Calculated properties

Compound & Symmetry & System & Method & Result & measured \\
\hline
sodium indate & R-3m & - & PBE0 & lattice constant a 3.237 Å; lattice constant c 16.384 Å & a = 3.235, c = 16.35 Å (CsCl2I type) \\
2H-ScCuO2 & - & uniaxially strained by -2% along [1-100] & r²SCAN & lattice constant a 3.172 Å; lattice constant c 11.40 Å; density 4.641 g/cm³; mean distance to the nearest neighbour 1.891 Å; shortest distance from O to its first shell of neighbours 1.823 Å; longest distance from O to its first shell of neighbours 1.823 Å & unstrained ScCuO2 (P63/mmc): a = 3.223, c = 11.413 Å \\
Mg2CdZn2O5 & C2 & In at the Cd position, 1 out of 4 & r²SCAN & lattice constant a 10.39 Å; lattice constant b 4.670 Å; lattice constant c 7.364 Å; mean distance from the doped site to its 4 nearest neighbours 2.097 Å; change in volume per atom 0.532 % & - \\
lithium hexafluorohafnate & P-31m & - & r²SCAN & lattice constant a 4.942 Å; lattice constant c 4.620 Å; density 5.205 g/cm³; mean distance to the nearest neighbour 2.006 Å; shortest distance from F to its first shell of neighbours 2.005 Å; longest distance from F to its first shell of neighbours 2.011 Å & a = 4.975, c = 4.645 Å (diffraction structure determination) \\
Cd2SiGeO6 & R3 & - & HSE06 & lattice constant a 5.001 Å; lattice constant c 15.05 Å; density 6.441 g/cm³; mean distance to the nearest neighbour 1.890 Å & - \\
X2 phase yttrium orthosilicate & - & - & RPBE & lattice constant a 14.589 Å; lattice constant b 6.886 Å; lattice constant c 10.660 Å; cell angle β 121.95 degrees & a = 14.406, b = 6.728, c = 10.421 Å (diffraction, on the paper's own axes) \\
carbon dioxide-I & - & - & HSE06+D3 & lattice constant a 5.684 Å; density 1.592 g/cm³; mean distance to the nearest neighbour 1.162 Å; shortest distance from O to its first shell of neighbours 1.162 Å; longest distance from O to its first shell of neighbours 1.162 Å & a = 5.63 Å (C2 type), density 1.56 g/cm³ (solid, solid) \\
GdNi & Cmcm & - & r2SCAN+D4 & lattice constant a 3.755 Å; lattice constant b 10.307 Å; lattice constant c 4.162 Å & a = 3.764, b = 10.329, c = 4.242 Å (diffraction, on the paper's own axes) \\
Ni4Au & R-3m & pressurized to 2 GPa & r²SCAN & lattice constant a 2.612 Å; lattice constant c 30.83 Å; density 11.81 g/cm³; mean distance to the nearest neighbour 2.463 Å; shortest distance from Ni to its first shell of neighbours 2.426 Å; longest distance from Ni to its first shell of neighbours 2.730 Å & - \\
La2NiAl4Ge2 & I4/mmm & Sr at the La position, 1 out of 8 & r²SCAN & lattice constant a 4.261 Å; lattice constant c 20.05 Å; mean distance from the doped site to its 9 nearest neighbours 3.196 Å; change in volume per atom 0.215 % & - \\
olivine-type cadmium orthogermanate & Pnma & - & r2SCAN+D4 & lattice constant a 11.128 Å; lattice constant b 6.578 Å; lattice constant c 5.212 Å & a = 11.12, b = 6.57, c = 5.19 Å (diffraction, on the paper's own axes) \\
half-Heusler YNiBi & F-43m & - & PBEsol & lattice constant a 6.390 Å; density 9.078 g/cm³; mean distance to the nearest neighbour 2.767 Å; shortest distance from Ni to its first shell of neighbours 2.767 Å; longest distance from Ni to its first shell of neighbours 2.767 Å & a = 6.412 Å (polycrystal) \\
WAlO4 & Cmmm & K at the W position, 1 out of 4 & r²SCAN & lattice constant a 6.416 Å; lattice constant b 6.581 Å; lattice constant c 3.017 Å; mean distance from the doped site to its 6 nearest neighbours 2.298 Å; change in volume per atom 7.238 % & - \\
Heusler Ni2MnSn & Fm-3m & - & optB86b-vdW & lattice constant a 6.008 Å & a = 6.045 Å (D0_3) \\
NaSmP2S6 & P21/c & - & revPBE & lattice constant a 12.388 Å; lattice constant b 7.493 Å; lattice constant c 11.353 Å; cell angle β 112.44 degrees & - \\
potassium uranate & I4/mmm & - & r²SCAN & lattice constant a 4.340 Å; lattice constant c 13.20 Å; density 5.078 g/cm³; mean distance to the nearest neighbour 2.212 Å; shortest distance from O to its first shell of neighbours 1.927 Å; longest distance from O to its first shell of neighbours 2.170 Å & a = 4.332, c = 13.188 Å (powder, 295 K, X-ray diffraction) \\
eta-AuSn4 & Ccce & - & rev-vdW-DF2 & lattice constant a 6.616 Å; lattice constant b 11.847 Å; lattice constant c 6.591 Å & a = 6.547, b = 11.757, c = 6.496 Å (X-ray diffraction, on the paper's own axes) \\
delafossite palladium cobaltate & - & - & r2SCAN+D4 & lattice constant a 2.817 Å; lattice constant c 17.722 Å & a = 2.83, c = 17.743 Å (delafossite) \\
TeS & P1 & at 2 GPa & PBEsol & lattice constant a 3.935 Å; lattice constant b 4.001 Å; lattice constant c 10.53 Å; density 5.489 g/cm³; mean distance to the nearest neighbour 2.401 Å; longest distance from S to its first shell of neighbours 2.558 Å & - \\
ordered TiIn0.8Ga0.2 & P4/mmm & uniaxially strained by +1.5% along [110] & r²SCAN & lattice constant a 2.960 Å; lattice constant c 20.96 Å; density 6.948 g/cm³; mean distance to the nearest neighbour 2.899 Å; shortest distance from Ti to its first shell of neighbours 2.757 Å; longest distance from Ti to its first shell of neighbours 3.052 Å & - \\
Ti2AlO & P63/mmc & - & r²SCAN & lattice constant a 2.893 Å; lattice constant c 14.13 Å; density 4.498 g/cm³; mean distance to the nearest neighbour 2.291 Å & - \\
potassium metatitanate & Cmcm & Cs at the K position, 1 out of 12 & HSE06 & lattice constant a 10.22 Å; lattice constant b 7.012 Å; lattice constant c 5.469 Å; mean distance from the doped site to its 5 nearest neighbours 2.947 Å; change in volume per atom 2.245 % & - \\
CoSb2-type iridium pernitride & - & Er at the Ir position, 1 out of 12 & PBEsol & lattice constant a 4.859 Å; lattice constant b 4.911 Å; lattice constant c 4.888 Å; mean distance from the doped site to its 6 nearest neighbours 2.235 Å; change in volume per atom 2.542 % & - \\
Sr2ZnPBi & Cmc21 & pressurized to 4 GPa & r²SCAN & lattice constant a 4.361 Å; lattice constant b 15.88 Å; lattice constant c 7.755 Å; density 5.944 g/cm³; mean distance to the nearest neighbour 2.742 Å; shortest distance from Bi to its first shell of neighbours 2.937 Å & - \\
matlockite-type bismuth oxyiodide & - & - & vdW-DF-cx & lattice constant a 3.993 Å; lattice constant c 9.114 Å & a = 3.99, c = 9.14 Å (PbFCl type) \\
RbSeO2F & P21/m & - & HSE06 & lattice constant a 4.659 Å; lattice constant b 6.332 Å; lattice constant c 7.599 Å; density 3.352 g/cm³; mean distance to the nearest neighbour 1.951 Å; β of the conventional cell 107.8 ° & - \\
AgBiSCl2 & Cmcm & - & r²SCAN & lattice constant a 4.020 Å; lattice constant b 13.84 Å; lattice constant c 8.730 Å; density 5.742 g/cm³; mean distance to the nearest neighbour 2.643 Å & a = 3.971, b = 13.712, c = 8.824 Å (orthorhombic Cmcm, X-ray diffraction, on the paper's own axes) \\
NiRh3Co4 & P4mm & uniaxially strained by -0.75% along [110] & PBEsol & lattice constant a 2.585 Å; lattice constant c 13.94 Å; density 10.75 g/cm³; mean distance to the nearest neighbour 2.491 Å; shortest distance from Ni to its first shell of neighbours 2.560 Å; longest distance from Ni to its first shell of neighbours 2.585 Å & - \\
KAuSe2 & P4/mbm & - & r²SCAN & lattice constant a 7.773 Å; lattice constant c 3.696 Å; density 5.859 g/cm³; mean distance to the nearest neighbour 2.740 Å & a = 7.699, c = 3.665 Å (diffraction) \\
TaNb2Ni2Al7 & Cm & uniaxially strained by -1.5% along [010] & r²SCAN & lattice constant a 13.56 Å; lattice constant b 5.313 Å; lattice constant c 4.964 Å; density 6.269 g/cm³; mean distance to the nearest neighbour 2.632 Å; shortest distance from Al to its first shell of neighbours 2.594 Å & - \\
YbB6 & Pm-3m & - & vdW-DF2 & lattice constant a 4.149 Å & a = 4.147 Å (cubic, CsCl type) \\
TiAl3-type TaPd3 & - & - & revPBE+D3 & lattice constant a 3.862 Å; lattice constant c 7.935 Å & a = 3.89 Å (TiAl3 type (DO22)) \\